DD-RSH-CAM gives the magnesium lead fluoride Mg<sub>2</sub>PbF<sub>6</sub> [P-31m, No. 162] a calculated band gap of 9.40 eV.
HSE06 gives K3Gd3P4S16 [C2/c] a calculated band gap of 3.40 eV.
HSE06 gives K3ThF7 [Cm] a calculated band gap of 8.17 eV.
HSE06 predicts that the lanthanum nickel zirconium sulfide La<sub>2</sub>NiZrS<sub>5</sub> [Cmc2<sub>1</sub>, No. 36] has a calculated band gap of 0.47 eV.
r2SCAN predicts that the ruthenium carbide RuC [Immm, No. 71] has a calculated band gap of 0.00 eV.
HSE06 gives alpha-GeSe [Pnma, No. 62] a calculated band gap of 0.33 eV. Experimentally, it has a band gap of 1.1 eV (orthorhombic, indirect).
r2SCAN+rVV10 gives the magnesium scandium chloride Mg<sub>2</sub>ScCl<sub>6</sub> [P-1, No. 2] a calculated band gap of 0.92 eV.
r2SCAN gives the silver gold antimonide Ag<sub>2</sub>AuSb [P4/mmm, No. 123] a calculated band gap of 0.00 eV.
HSE06 gives the zinc iridium telluride ZnIr<sub>2</sub>Te<sub>4</sub> [Fd-3m, No. 227] a calculated band gap of 1.04 eV.
LMBJ gives C10H4N2S2 [P-1] (-1% biaxial strain in the (010) plane) a calculated band gap of 2.20 eV.
HSE06 gives the lithium zinc gallium sulfide LiZn<sub>2</sub>GaS<sub>4</sub> [I-42m, No. 121] (at 15 GPa) a calculated band gap of 4.11 eV.
HSE06 predicts that Y5ScP6 [C2/m] has a calculated band gap of 0.00 eV.
r2SCAN gives Sn<sub>2</sub>Ge<sub>2</sub>SPoTe<sub>2</sub> [Cmm2, No. 35] (2 + 2 superlattice) a calculated band gap of 0.00 eV.
r2SCAN predicts that the zirconium tin antimonide Zr<sub>5</sub>Sn<sub>3</sub>Sb [P6<sub>3</sub>/mcm, No. 193] has a calculated band gap of 0.00 eV.
HSE06 gives LiSi<sub>2</sub>N<sub>3</sub> [Cc, No. 9] a calculated band gap of 5.94 eV. Experiment gives LiSi2N3 (Cmc21) an optical gap of 6.4 eV (the energy of exciton creation, at an unstated temperature, by diffuse reflectance).
HSE06 predicts that the sodium rhodium sulfide NaRhS<sub>2</sub> [R3m, No. 160] has a calculated band gap of 2.00 eV.